First-principles data

Calculations on bismuth-site tellurium (Te_Bi) in monoclinic Bi₂O₁₀Se₃ [C2/c] with the study of a defect (r2SCAN, against HSE06's band edges) yield a ΔHf of the defect at EF = E_VBM + Eg/2 in its most favorable growth limit of 0.46 eV. Calculations on hexagonal CdS (0001)A on top of Bi₂Se₃ (0001) with r2SCAN+rVV10 yield a work of separation of 0.370 J/m^2, a minimum interfacial distance of 2.99 Å and an interface dipole barrier of 0.398 eV. With r2SCAN+U+rVV10 shifted to the HSE06 gap, we obtain for triclinic ZnFe₂(SO₄)₄·14H₂O [P-1] a refractive index in the long-wavelength limit of 1.58, a clamped-ion dielectric permittivity ε(∞) of 2.49, a refractive index at 589 nm of 1.60, a long-wavelength refractive-index anisotropy of 0.045, a Δn(589 nm) of 0.053 and a reciprocal dispersive power of 36. In experiments on it, the refractive index is 1.578 (lishizhenite, at 589 nm, greatest principal value). With DFT-r2SCAN, we obtain for the (001) surface of NiPdSi2 [P21/m] (ending in Si over Pd) a γ_surf of 1.53 J/m^2. With DFT-r2SCAN, we obtain for monoclinic CN₂TiW₂ [Cm] (remark: doubtful) an electron-phonon coupling constant λ of 0.067 and an electron mean free path λ (300 K) of 40.72 nm. With DFT-r2SCAN, we obtain for Sc7Zr [Pmm2] a shear modulus μ of 38.1 GPa, a modulus of elasticity of 94.6 GPa, a Poisson ratio of 0.24, a mass density of 3.41 g/cm³, a modulus of hydrostatic compression of 60.8 GPa and a universal anisotropic index of 0.03. With DFT-HSE06, we obtain for C18H13Cl2NO2 [P-1] a theoretical minimum vertical gap between the valence and conduction bands of 3.63 eV and a theoretical band gap with SOC of 3.60 eV. With DFT-r2SCAN, we obtain for monoclinic C₅Nb₆ [C2/m] a volume of 12.2 A^3/atom. As measured, it has a volume of 12.00 Å³/atom (diffraction). Calculations on Pt4GaAl3 [R3] with DFT-r2SCAN yield a shear modulus μ of 77.7 GPa, a modulus of elasticity of 207 GPa, a Poisson ratio of 0.33, a mass density of 13.2 g/cm³, a modulus of hydrostatic compression of 203 GPa and a universal anisotropic index of 0.01. Calculations on hexagonal AlC₂Hf₄O [P-6m2] with DFT-r2SCAN yield an imaginary dielectric function ε2 (interband only) at 0.5 eV of 25, an imaginary dielectric function ε2 (interband only) at 0.75 eV of 22, an imaginary dielectric function ε2 (interband only) at 1 eV of 30, an imaginary dielectric function ε2 (interband only) at 1.25 eV of 26, an imaginary dielectric function ε2 (interband only) at 1.5 eV of 20 and an imaginary dielectric function ε2 (interband only) at 2 eV of 22. Calculations on HfCr2 [Fd-3m] with DFT-r2SCAN yield a phonon frequency ω of the mode with the highest Raman intensity of 138 1/cm. With r2SCAN+U+rVV10, we obtain for monoclinic Cl₂Co₂O₃Se [P2₁/m] a theoretical band-gap energy of 2.98 eV.